DFT results

β-SnSe; r2SCAN+rVV10; bulk modulus of elasticity: 34 GPa [measured: SnSe (GeS-type orthorhombic (Phase I), Pnma): bulk modulus 39.8 GPa (powder, 300 K, EOS fit to synchrotron XRD P-V data)]
O2 V1 [#44]; r2SCAN+U; bulk modulus of elasticity: 183 GPa [measured: O2 V1 (monoclinic M1, P21/c): bulk modulus 194 GPa (single crystal, 300 K, single-crystal XRD equation of state)]
Nb6 O16 Sr1 [#38]; r2SCAN meta-GGA; bulk modulus of elasticity: 179 GPa